Simulation summary

According to HSE, Ba3Se2S (P-3m1, no. 164) has a high-frequency relative permittivity of 4.56, a n of 2.14, a refractive index anisotropy (Δn) of 0.002, a sub-bandgap reflectance of 0.131 and an electronic polarizability of 27.1 Å³ per formula unit.

At the r²SCAN level, Ru2ZrSi (Fm-3m) shows a B/G ratio of 2.09, a speed of sound (longitudinal) of 6.54 km s⁻¹, a transverse sound velocity of 3.53 km s⁻¹, an average sound velocity of 3.94 km s⁻¹, a θD of 479 K and a glass limit of κ_lat of 1.3 W m⁻¹ K⁻¹.

At the DD-PBE0+SOC level, PbTiO3 (P21/m) (+3% biaxial strain in the (100) plane, other dimensions held) shows a theoretical VBM–CBM gap of 4.37 eV.

According to r²SCAN+U, NiCr2O4 (Imma) has a mean atomic volume of 10.3 Å³ per atom. Experiment gives NiCr2O4 (I41/amd) a volume of 10.07 Å³/atom (diffraction).

At the r²SCAN+U level, Ba3ZrV2O9 (C2, no. 5) shows an EFG Vzz (Zr) of -3.28 ×10²¹ V/m², a zirconium electric field gradient (EFG) asymmetry parameter of 0.47, a magnitude of e²qQ/h at the Zr site of 14.0 MHz, a Zr NQR frequency ν_NQR (highest line) of 4.03 MHz, an EFG Vzz (V) of -2.82 ×10²¹ V/m² and a vanadium electric field gradient (EFG) asymmetry parameter of 0.26.

At the r²SCAN with HSE06 band edges level, a phosphorus atom occupying an arsenic lattice site in cobalt diarsenide (P2_1/c, no. 14) (Wyckoff site 4e at 0.16, 0.13, 0.83, growth conditions giving the lowest defect formation energy) shows an E_form at the VBM (q = 0) of 0.31 eV.

At the r²SCAN+rVV10 level, a cubic AlAs (110)/cubic InP (110) heterostructure (remark: this method missed its lab check) shows a ΔEc (AlAs relative to InP) of 0.42 eV.

At the PBEsol+D3(BJ) level, a 2D form of digallium pentatelluride (C2/m, no. 12) (1 ML) shows a conduction band minimum below the vacuum level of 3.82 eV.

At the GGA-PBEsol level, Cd4MgS4Se (R3m) shows an elastic modulus C13 of 41.16 GPa, an elastic modulus C33 of 92.29 GPa, an elastic modulus C44 of 14.79 GPa, a Poisson's ratio from the Hill-averaged bulk and shear moduli of 0.366, a polycrystalline P-wave velocity of 4.227 km s⁻¹ and a polycrystalline transverse sound velocity of 1.945 km s⁻¹.

At the r²SCAN level, TiP2O7 (P21/c) shows a Ti 3d orbital occupancy per atom of 1.9, a mean energy of the filled titanium 3d states measured from the valence band edge of -4.00 eV, a P 3p orbital occupancy per atom of 1.0, a mean energy of the filled phosphorus 3p states measured from the valence band edge of -5.42 eV, an O 2p orbital occupancy per atom of 5.0 and a mean energy of the filled oxygen 2p states measured from the valence band edge of -3.01 eV.

According to N12, Y8Ni (P-62m, no. 189) (remark: doubtful: it includes the strain energy of another functional's geometry) has a ΔHf of -0.05 eV atom⁻¹.

According to r²SCAN shifted to the HSE06 gap, ScPuO4 (R-3m, no. 166) has a n(0) of 2.38, a high-frequency relative permittivity of 5.68, a refractive index at 589 nm of 2.51, a long-wavelength refractive-index anisotropy of 0.252, a birefringence value (Δn) at λ = 589 nm of 0.270 and an Abbe number of 13.

At the PET-OMat-S (machine-learned potential) level, VRu3 (Pm-3m, no. 221) shows a polycrystalline P-wave velocity of 6.268 km s⁻¹, a polycrystalline transverse sound velocity of 3.365 km s⁻¹ and an elastic-constant Debye temperature TD of 467.3 K.

According to r²SCAN, RaCuSi2O6 (I4/mmm, no. 139) has a distance to the convex hull of 0.0 meV per atom, a cohesive energy of 5.85 eV atom⁻¹, a density ρ of 5.11 g/cm³ and a SOC-corrected formation energy of -2.671 eV atom⁻¹.

According to HSE06 + SOC, SrMg5Sb4 (P-3m1, no. 164) has a Seebeck coefficient at zero doping and T = 600 K of -155 uV/K and a Seebeck coefficient at zero doping and T = 900 K of -164 uV/K.

According to HSE, aluminium phosphide (Pm-3n, no. 223) has a mean atomic volume of 25.4 Å³ per atom.

According to r²SCAN+U, KCoAsO4 (R-3, no. 148) has a pressure derivative of the band gap of 20.5 meV/GPa, a theoretical band-gap deformation potential dE_g/d ln V of -1.37 eV, a theoretical change in the smallest direct energy gap per unit volumetric strain of -1.38 eV, a logarithmic volume derivative of the magnetic moment of 0.02 and a hydrostatic bulk modulus of 66.8 GPa.

According to r²SCAN, Ta2GaSb3 (P-4m2) has an EFG Vzz (Ta) of -21.6 ×10²¹ V/m², a tantalum electric field gradient (EFG) asymmetry parameter of 0.39, a magnitude of e²qQ/h at the Ta site of 1654 MHz, a Ta NQR frequency ν_NQR (highest line) of 349 MHz, an EFG Vzz (Ga) of -9.92 ×10²¹ V/m² and a gallium electric field gradient (EFG) asymmetry parameter of 0.00.

At the HSE level, yttrium scandate (P6_3/mmc, no. 194) shows a theoretical VBM–CBM gap of 4.91 eV. When YScO3 (amorphous) is measured, the band gap is 6.0 eV (film).

According to r²SCAN, erbium metal (P6_3/mmc, no. 194) has a number of electrons outside the atoms per formula unit of 0.02.

At the r²SCAN+rVV10 level, Ba2GeSbAs (P21/m) shows an As 4p PDOS at EF (states/eV/As atom) of 0.080.

According to r²SCAN with HSE06 band edges, a tin atom occupying an indium lattice site in ordered CuInTe0.5S1.5 (C2, no. 5) has a ZPL energy for hole capture by the 0 charge state of 0.85 eV, a relaxation energy E_rel (hole capture, initial charge 0) of 0.37 eV, an average vibrational quantum for hole capture by a center of charge 0 of 17 meV, a S (Huang–Rhys, lower bound) for h⁺ capture at q = 0 of 21.9, a classical hole capture barrier from the configuration coordinate diagram (initial charge 0) of 0.16 eV and an Eem (radiative h⁺ capture, initial charge 0) of 0.49 eV.

At the r²SCAN level, SrCuGa2Al (I-4m2, no. 119) shows an unscreened intraband plasma energy of 5.44 eV, an unscreened plasma energy (minimum over polarisation directions) of 5.29 eV, an energy of the lowest plasmon mode of 13.18 eV, a solar absorptivity of the opaque material of 43 %, a visible light transmission (VLT) through a 10 nm film of 22 % and a hyperbolic bandwidth of 0.00 eV.

At the r²SCAN level, LaRhN3 (Cmmm, no. 65) shows a wavelength at the reflectance minimum of 650 nm and a reflectance at the dip minimum of 37 %.